At the HSE06 level, SnRaO₃ [#221] shows a calculated bandgap of 2.04 eV.

According to r²SCAN, WAl₂CN₂ [#156] has a magnetic moment per atom of 0.00 μB per atom.

According to HSE06 + SOC, Au₂P₃ [#12] has an intrinsic conductivity per unit relaxation time (σ/τ) at T = 300 K of 3.3 ×10¹⁸ per Ω m s, an intrinsic conductivity per unit relaxation time (σ/τ) at T = 600 K of 5.2 ×10¹⁸ per Ω m s and an intrinsic conductivity per unit relaxation time (σ/τ) at T = 900 K of 7.7 ×10¹⁸ per Ω m s.

At the r²SCAN level, SrEu2NpO6 [C2/m] shows an elastic constant C11 of 145 GPa, an elastic constant C12 of 44.0 GPa, an elastic constant C13 of 68.8 GPa, an elastic constant C22 of 161 GPa, an elastic constant C23 of 91.4 GPa and an elastic constant C33 of 201 GPa.

At the r²SCAN+U+rVV10 level, Fe3(SO4)4·14H2O [P-1] shows a Curie-Weiss temperature θCW of 2.9 K.

According to r²SCAN, CaCoAs [P4/nmm] has a magnitude of e²qQ/h at the Co site of 59.8 MHz, a highest pure quadrupole resonance frequency of cobalt of 12.5 MHz, a main component Vzz of the EFG tensor at As of -3.39 ×10²¹ V/m², an EFG asymmetry parameter η at the As site of 0.31, a magnitude of e²qQ/h at the As site of 25.5 MHz and a highest pure quadrupole resonance frequency of arsenic of 13.0 MHz.

At the DD-r²SCANH level, rubidium tetrachlorozincate [#139] shows a calculated lowest direct band-gap energy E_dir of 7.132 eV.

According to HSE06, EuSc₃B₄O₁₂ [#15] has a calculated bandgap of 2.52 eV.

At the r²SCAN level, V₅TaS₂ [#71] shows a bare Drude plasma energy of 3.08 eV, a smallest eigenvalue of the unscreened plasma frequency tensor of 1.68 eV, a lowest plasmon energy of 22.05 eV, a solar absorptance at zero transmittance of 41 %, a visible transmittance T_vis at a film thickness of 10 nm of 17 % and a hyperbolic bandwidth of 0.00 eV.

According to r²SCAN+rVV10, AcOHBr₂ [#11] has a conduction-band effective mass of 0.64 m₀.

According to r²SCAN+U, CrAgP₂O₇ [#14] has a conduction-band effective mass of 4.50 m₀.

According to r²SCAN+rVV10, a-In₀.₇₇Sn₀.₁₈Zr₀.₀₅Ox (remark: a learned potential made the glass) has a clamped-ion relative permittivity of 4.44 and a zero-frequency dielectric constant of 17.6.

According to r²SCAN, CrAlGe [Fdd2] has a bare Drude plasma energy of 2.78 eV, a smallest eigenvalue of the unscreened plasma frequency tensor of 2.51 eV, a lowest plasmon energy of 18.19 eV, a solar absorptance at zero transmittance of 49 %, a visible transmittance T_vis at a film thickness of 10 nm of 21 % and a hyperbolic bandwidth of 0.00 eV.

When PtO2 (P-3m1) is measured, the band gap is 1.3 eV (film, optical). According to HSE06, platinum dioxide [#186] has a calculated direct band gap of 3.64 eV, a calculated SOC-corrected band gap of 3.08 eV and a calculated smallest direct gap including spin–orbit coupling (SOC) of 3.52 eV.

At the HSE06 level, Mg₃Si₆P₈ [#212] shows a calculated direct band gap of 2.70 eV and a calculated SOC-corrected band gap of 2.69 eV.

At the r²SCAN+rVV10 level, the (101̄1) face of Re₂B₃ [#166] shows a workfunction of 4.94 eV.

At the r²SCAN level, the (101̄1) face of CdAuCe [#189] (top layer Cd, then Ce and, on the other side, top layer Ce, then Cd) shows an average surface formation energy of 0.97 J m⁻² and a half the trace of the mean surface stress tensor (tensile positive) of 0.7 N/m.

At the PBEsol level, a neutral chlorine monovacancy (2-fold site) in CdPbOCl₂ [#14] (40 atoms per supercell) shows a total magnetization of the cell of 1 μ_B and a highest spin magnetic moment among all atomic sites of 0.086 μ_B.

According to r²SCAN, AgGdPbS₃ [#12] has an electron DOS effective mass of 0.35 m₀, an effective conduction band density of states (300 K) of 5.3e+18 cm⁻³, an energy of the next same-spin conduction band above the lowest conduction band of 0.51 eV, an effective mass of a hole (m*h) of 0.78 m₀, a density of states effective mass of holes of 1.7 m₀ and a hole effective density of states (Nv) at 300 K of 5.5e+19 cm⁻³.

At the r²SCAN level, Pd₄Lu₅La₃ [#6] shows a formation energy of -0.61 eV/atom.

At the r²SCAN level, gallium monoxide [#84] shows a magnetic moment per atom of 0.00 μB per atom.

At the r²SCAN level, the (111) face of ScB₄ [#127] (top layer a half layer of Sc, then 2 B) shows an outward shift δz of outer Sc atoms with respect to mid-slab of -0.47 Å.

At the r²SCAN level, Al₃CuY₄ [#123] shows a bulk modulus K of 68 GPa.

At the r²SCAN level, Cr₄MnCuS₈ [#216] shows a L* of 64, a CIE a* of 2, a CIELAB yellow-blue coordinate b* of -1 and a CIELAB chroma of 2.